ScZrCo2Al (Imm2)
functional: r2SCAN
single-crystal elastic constant C44: 34.8 GPa
single-crystal elastic constant C55: 62.1 GPa
single-crystal elastic constant C66: 56.2 GPa

Bi₄Sb₂S₂Te₇ (P1)
functional: rVV10
E_form: -0.23 eV/atom

ScAgGa (C2/m)
functional: r2SCAN
unscreened intraband plasma energy: 4.12 eV
minimum principal-axis bare plasma energy ħω_p,min: 3.58 eV
energy of the lowest plasmon mode: 12.85 eV
Q_LSP (−ε′/ε″) at 633 nm: 0.16
solar absorptivity of the opaque material: 44 %
T_lum (film thickness 10 nm): 35 %

CS₂ (R3̄c), pressurized to 1 GPa
functional: r2SCAN+D3(BJ)
atomic volume: 23.4 Å^3/atom

BaSrCa₂Cu (P4/mmm)
functional: r2SCAN
reflection dip wavelength λ_dip: 420 nm
reflectance at the local minimum of the reflection spectrum: 36 %

VRuB3 (Cmcm)
functional: r2SCAN
single-crystal elastic constant C11: 454 GPa
single-crystal elastic constant C12: 254 GPa
single-crystal elastic constant C13: 177 GPa
single-crystal elastic constant C22: 526 GPa
single-crystal elastic constant C23: 176 GPa
single-crystal elastic constant C33: 568 GPa

Sc₂RhPd (Fm3̄m)
functional: r2SCAN
single-crystal elastic constant C11: 166 GPa
single-crystal elastic constant C12: 119 GPa
single-crystal elastic constant C44: 50.4 GPa

Hg3BeTe4 (P-43m)
functional: r2SCAN and r2SCAN+rVV10
εs: 18.8

Pt4Si (P4/nmm)
functional: PBEsol + spin-orbit coupling
superconducting transition temperature for μ* = 0.10: 0.00 K
superconducting transition temperature for μ* = 0.16: 0.00 K

HgCd₂Te₃ (Cmc2₁)
functional: r2SCAN+rVV10
one-dimensional rms displacement of Hg atoms at 0 K: 0.049 angstrom
one-dimensional rms displacement of Cd atoms at 0 K: 0.050 angstrom
one-dimensional rms displacement of Te atoms at 0 K: 0.043 angstrom

Rb2AcOsO6 (Fm-3m)
functional: HSE06
theoretical minimum direct band gap: 1.17 eV

NaTaO2 (P63/mmc)
functional: r2SCAN
atomic volume: 10.8 Å^3/atom

InAlF₄ (Pnma)
functional: HSE06
theoretical minimum direct band gap: 3.46 eV

MnFe6Ge6 (P6/mmm), (10-11) surface, 11.3 Å film
functional: r2SCAN
remark: doubtful
surface energy: 1.30 J/m2

ScMoO4 (Pbcn)
functional: r2SCAN
bulk modulus: 188 GPa

LaIr₂P₂ (P4/nmm)
functional: r2SCAN
La 5d partial density of states at the Fermi level per eV per La atom: 0.45
La 4f partial density of states at the Fermi level per eV per La atom: 0.096
Ir 5d partial density of states at the Fermi level per eV per Ir atom: 0.31
P 3p partial density of states at the Fermi level per eV per P atom: 0.22

Sr₂Sc₂(B₂O₅)(BO₃)₂ (P1̄), Mg at the Sc position
functional: r2SCAN with HSE06 band edges
remark: further charges may be stable
emission bandwidth at 300 K for electron capture by a center of charge 0: 0.84 eV

Ag2CuBr6 (P21/c)
functional: r2SCAN+U+rVV10
Cu–Br nearest-neighbor distance: 2.41 angstrom
Ag–Br nearest-neighbor distance: 2.55 angstrom

Pt2Sn (I4/mmm)
functional: r2SCAN
resistivity–mean free path product along the worst axis: 11.4 ×10⁻¹⁶ Ω m²

La₆SbO₁₂ (R3̄)
functional: r2SCAN
net spin magnetisation including spin-orbit coupling: 0.98 μB per formula unit

KEuPdO₃ (C2/m)
functional: HSE06
theoretical minimum direct band gap: 2.18 eV

Cm2Se2S (Cmcm)
functional: r2SCAN+rVV10
number of electrons in occupied 6d states per curium atom: 1.9
number of electrons in occupied 5f states per curium atom: 7.1
centroid of the occupied Cm 5f PDOS (VBM set to zero): -3.21 eV
Se 4p PDOS per atom integrated over occupied states: 4.6
barycentre of the filled part of the Se 4p band referenced to the valence band edge Ev: -2.51 eV
S 3p PDOS per atom integrated over occupied states: 4.6

LaIr₂B₂N (I4/mmm), +1.6% [001] uniaxial strain
functional: SCAN+rVV10
atomic volume: 12.6 Å^3/atom

BaIrZn3 (P4/nmm)
functional: r2SCAN
average net Bader charge per Ba atom: 1.32 e
average net Bader charge per Ir atom: -1.39 e
average net Bader charge per Zn atom: 0.03 e

tetragonal HfO₂(100) covered by SnSe(100) (Pnma)
functional: r2SCAN+rVV10
work per unit area to separate the interface into two free surfaces: 0.77 J/m2
shortest interatomic distance across the interface: 2.29 angstrom
interface dipole potential: 0.51 eV

InP(100) covered by Pb₂ZrTiO₆(110) [perovskite (100)]
functional: r2SCAN+rVV10
work per unit area to separate the interface into two free surfaces: 1.21 J/m2
shortest interatomic distance across the interface: 2.12 angstrom
interface dipole potential: -0.35 eV

Y₃InO₆ (Cmc2₁)
functional: r2SCAN
remark: signs depend on the cell's orientation
piezoelectric constant d15: 4.7 pC/N
piezoelectric constant d24: 12.1 pC/N
piezoelectric constant d31: -3.6 pC/N
piezoelectric constant d32: 7.4 pC/N
piezoelectric constant d33: 0.7 pC/N

C₉H₁₆CuN₂O₇ (P1̄)
functional: r2SCAN+rVV10
theoretical bandgap energy: 1.90 eV

Sc₄Pd₇Ge₆ (Im3̄m)
functional: r2SCAN
remark: metallic, and in good metals electrons carry most of the heat
K/μ: 2.47
longitudinal sound velocity: 5.07 km s⁻¹
transverse elastic wave velocity vt: 2.60 km s⁻¹
mean sound velocity vm: 2.91 km s⁻¹
Debye temperature θD: 340 K
κL,min: 0.88 W/mK

γ-GaSe (R3m)
functional: r2SCAN+rVV10
αa (300 K): 8.3 ppm/K
thermal expansion coefficient along the b axis at 300 K: 8.3 ppm/K
lattice thermal expansion coefficient (1/c)(dc/dT) at 300 K: 12.6 ppm/K
lab value: GaSe (P-6m2): linear thermal expansion coefficient 10.8 10⁻⁶/K (single crystal, along c, 300 K, Aliev 1972); GaSe (phase not stated): linear thermal expansion coefficient 10.85 10⁻⁶/K (in the basal plane, 300 K)

Fm-3m Au(111) on P42/mnm FeGa3(111)
functional: r2SCAN+rVV10 with HSE06 band edges
remark: this method failed a lab check: a barrier's change between two metals on one substrate
φBn: 0.557 eV
φBp: 0.363 eV

zinc-blende CdSe (F-43m), holes
functional: HSE06 + spin-orbit coupling
maximum power factor divided by relaxation time at 600 K with a Seebeck coefficient magnitude of at least 100 μV/K: 22 ×10¹⁰ W/(m K² s)